## orthorhombic BiS (space group No. 62)
r²SCAN+rVV10 results
bulk modulus: 29 GPa

## orthorhombic H2O2PRb (space group No. 62)
r²SCAN+rVV10 results
volume: 15 Å³ per atom
observed: volume = 16.05 Å³/atom (298 K, diffraction)

## CdTe, ε_[110] = +1.5%, uniaxial
SCAN+rVV10 results
volume: 35 Å³ per atom
observed: unstrained CdTe (F-43m): volume = 34.01 Å³/atom (diffraction)

## fergusonite LaNbO4 (space group No. 15), F at the O position (F_{O}), frac. coords [0.15, 0.29, 0.66], Wyckoff symbol 8f
hybrid DFT (HSE06) results
transition level above valence band (+1/0): 4.11 eV
transition level below conduction band (+1/0): 1.26 eV
transition level above valence band (0/-1): 4.74 eV
transition level below conduction band (0/-1): 0.63 eV

## triclinic C8H10N2O7S (space group No. 2)
r²SCAN+rVV10 results
electrons per atom (filled shells, C 2p): 2.5
band centre from the valence band top (filled shells, C 2p): -5.30 eV
electrons per atom (filled shells, H 1s): 0.5
band centre from the valence band top (filled shells, H 1s): -7.53 eV
electrons per atom (filled shells, O 2p): 4.8
band centre from the valence band top (filled shells, O 2p): -4.21 eV

## tetragonal Ir5Rh (space group No. 123)
DFT (r2SCAN) results
mean Bader charge (Rh): 0.09 e
mean Bader charge (Ir): -0.02 e

## monoclinic AcCs3F6 (space group No. 14)
DFT (r2SCAN) results
density: 4.66 g/cm³
energy above competing phases: 50 meV/atom
cohesive energy: 4.59 eV/atom

## cubic CaNi4Y (space group No. 216)
DFT (r2SCAN) results
states at the Fermi level: 0.96 per eV per atom

## rhombohedral B2CaS6Sn (space group No. 148)
DFT (r2SCAN) results
rms displacement at 298 K (Ca, c): 0.108 Å
rms displacement at 298 K (Ca, perpendicular to c): 0.119 Å
rms displacement at 298 K (Sn, c): 0.107 Å
rms displacement at 298 K (Sn, perpendicular to c): 0.090 Å
rms displacement at 298 K (B, c): 0.115 Å
rms displacement at 298 K (B, perpendicular to c): 0.094 Å

## monoclinic Bi3Cs6Ga (space group No. 11)
r²SCAN+rVV10 results
mean Bader basin volume (Cs): 41.4 Å³
mean Bader basin volume (Ga): 27.1 Å³
mean Bader basin volume (Bi): 59.8 Å³

## Nb5Ga13 (space group Cmmm)
HSE06 + spin-orbit coupling results
undoped Seebeck coefficient with scattering by density of states (300 K): -5 μV/K

## half-Heusler PdSbSc, (001) biaxial strain, ε = +1.5%
hybrid DFT (HSE06) results
calculated smallest direct gap: 1.355 eV

## rhombohedral Cd4SnTe5 (space group No. 160)
MN15-L results
calculated smallest direct gap: 1.060 eV

## tetragonal Ba4O10Sn3 (space group No. 139)
MACE-MPA-0 (machine-learned potential) results
elastic constant C44: 58.78 GPa
Poisson's ratio (Hill average): 0.261
longitudinal speed of sound in a polycrystal: 5.539 km/s
transverse speed of sound in a polycrystal: 3.149 km/s
elastic Debye temperature: 416.9 K

## Al2O3 (space group C2/m)
DFT (r2SCAN) results
shear modulus: 64 GPa
Young's modulus: 166 GPa
observed: Al2O3 (R-3c): Young's modulus = 390 GPa (99.5% Al2O3 ceramic); Al2O3 (corundum, R-3c): shear modulus = 163 GPa (polycrystal, 298 K)

## CsIn2PuI6 (space group P1)
hybrid DFT (HSE06) results
calculated least direct gap: 1.89 eV